DFT results

| Formula | Space group | Case | Functional | Remark | Result | measured |
|---|---|---|---|---|---|---|
| antiperovskite AlSc3C | Pm-3m | - | r2SCAN | - | crystal density 3.163 g/cc; ⟨dNN⟩ 2.438 Å; a-axis lattice constant 4.502 Å; average nearest-neighbor distance at the 2-coordinate Sc site 2.251 Å | a = 4.48 Å (powder) |
| rhombohedral Ta2CN | R-3m | compare: mixture | PBE | - | volume per atom (PBE) 11.10 Å³/atom; energy of formation calculated with the PBE functional -0.772 eV per atom | - |
| monoclinic PtCuLa2O6 | P21/m | - | r2SCAN | - | max. atomic moment 0.53 μB; μ0M 0.00 T; lowest energy among non-FM spin configurations, referenced to FM -104 meV per magnetic atom | - |
| CsAsS2O8 | P1 | - | derived from HSE06 and from the Bethe-Salpeter equation (on r2SCAN's bands) | - | S1 exciton transition energy (minimum direct HSE06 gap − Eb) 4.64 eV | - |
| ZnAlCl4 | P-3 | - | r2SCAN | - | ΔEf -1.51 eV per atom | - |
| monoclinic KHTeO4 | C2/c | - | r2SCAN | - | bulk modulus B 58 GPa | - |
| monoclinic AuLiI4 | P21/c | - | r2SCAN+D4 | - | crystal density 5.80 g/cc; signed distance to the hull of all other phases (positive above) -10 meV per atom | - |
| orthorhombic NiPdPtSi6 | Imm2 | - | optB88-vdW | - | calculated bandgap energy 0.00 eV | - |
| cubic RhCo2Fe | Fm-3m | - | r2SCAN | - | crystal density 9.39 g/cc; signed distance to the hull of all other phases (positive above) 52 meV per atom; cohesive energy (E_coh) 4.96 eV per atom; N(EF) 0.86 per eV per atom | - |
| cubic InLi | Pm-3m | same cell size and shape as LiAg | PBE+D3(BJ) | - | calculated bandgap energy 0.00 eV | - |
| Na2Zn | I4/mcm | - | PBEsol | - | bulk modulus B 18 GPa | - |
| TlBeF3 | Pnma | - | r2SCAN+rVV10 | - | crystal density 6.07 g/cc; signed distance to the hull of all other phases (positive above) -8 meV per atom; cohesive energy (E_coh) 4.70 eV per atom | - |
| trigonal Ge5Si3 | P3m1 | at p = 2 GPa | PBE | - | a-axis lattice constant 3.950 Å; c-axis length 12.98 Å; crystal density 4.237 g/cc; ⟨dNN⟩ 2.410 Å | - |
| orthorhombic GaNH2F2 | Amm2 | - | r2SCAN+rVV10 | - | crystal density 3.59 g/cc; signed distance to the hull of all other phases (positive above) 49 meV per atom; cohesive energy (E_coh) 3.96 eV per atom | - |
| hexagonal magnesium diboride | - | (11-20) biaxial strain, ε = -1.6% | PBEsol | - | a-axis lattice constant 3.031 Å; c-axis length 3.436 Å; crystal density 2.763 g/cc; ⟨dNN⟩ 1.982 Å; shortest bond length from Mg to its first coordination sphere 2.442 Å; d_max from Mg to its first coordination shell 2.466 Å | unstrained MgB2 (AlB2 type, P6/mmm): a = 3.084, c = 3.522 Å, density = 2.62 g/cm³ (powder, directly measured) |
| rhombohedral Cu3MnMg2 | R-3m | - | r2SCAN | - | crystal density 5.42 g/cc; cohesive energy (E_coh) 3.11 eV per atom; N(EF) 0.51 per eV per atom | - |
| trigonal AcLaCs2O4 | P-3m1 | - | G₀W₀@r2SCAN | - | minimum direct gap from r²SCAN-based G₀W₀ 4.70 eV; lowest direct bandgap relative to the fundamental bandgap (one-shot GW from r2SCAN) 0.00 eV | - |
| TaReMoP3 | P-6 | - | PET-OMAD-S (machine-learned potential) | - | lowest zone-centre optic mode frequency (negative when imaginary) 136.4 cm-1 | - |
| hexagonal LiBC (lithium borocarbide) | P63/mmc | at p = 6 GPa | PBEsol | - | change in cell volume -4.300 % | - |
| trigonal Ta4Hf3C6Cl2 | P-3m1 | - | r2SCAN+rVV10 | - | crystal density 11.74 g/cc; signed distance to the hull of all other phases (positive above) 46 meV per atom; cohesive energy (E_coh) 7.91 eV per atom; N(EF) 0.21 per eV per atom | - |
| AlBP2 | P-4m2 | on the lattice of GaBP2 | PBE | - | hole conductivity effective mass (directional harmonic mean) 0.322 mₑ | - |
| hexagonal SnNi | P6/mmm | - | PBE | - | V/N 17.6 Å³/atom | SnNi (P63/mmc): volume = 18.18 Å³/atom (diffraction) |
| La2GeI2 | R-3m | - | r2SCAN | - | V/N 39.1 Å³/atom | volume = 37.51 Å³/atom (diffraction) |
| trigonal ZnCdSSe | P3m1 | - | r2SCAN+D3(BJ) | - | ΔEf -0.80 eV per atom | - |
| tetragonal AlAgTi | I4mm | - | EAM (force field) | doubtful: it relaxed to a cell whose proportions differ from the given one's by over 8% | elastic stiffness constant C44 29.51 GPa; Poisson's ratio (Voigt–Reuss–Hill average) 0.376; polycrystalline longitudinal elastic wave velocity vl 4.460 km s⁻¹; transverse acoustic velocity vT in polycrystalline form 1.991 km s⁻¹; ΘD (elastic) 257.8 K | - |
| monoclinic HfSe3 (hafnium triselenide) | P21/m | - | r2SCAN+D4 | - | crystal density 7.21 g/cc; signed distance to the hull of all other phases (positive above) -7 meV per atom | - |
| tetragonal Ba (barium) | I4/mmm | - | r2SCAN | - | λ 0.216; conduction-electron mean free path at room temperature 14.02 nm | - |
| LaCu2Si2 | I4/mmm | - | PBE | - | electronic DOS in a window of about ±0.2 eV centered on the Fermi energy 0.291 states/eV per atom | - |
| orthorhombic WVN2 | Imm2 | - | PBE | - | V/N 9.5 Å³/atom | - |
| tetragonal ZnCdTe2 | P-4m2 | - | LDA | - | ΔEf -0.36 eV per atom | - |
| NbRh | P4/mmm | - | optB88-vdW | - | basal-plane ρλ 5.806 10⁻¹⁶ Ω m²; product of resistivity and electron mean free path along the c direction 5.703 10⁻¹⁶ Ω m² | - |
| tetragonal AuMg | P4/nmm | - | SCAN | - | V/N 17.9 Å³/atom | AuMg (Pm-3m): volume = 17.31 Å³/atom (diffraction) |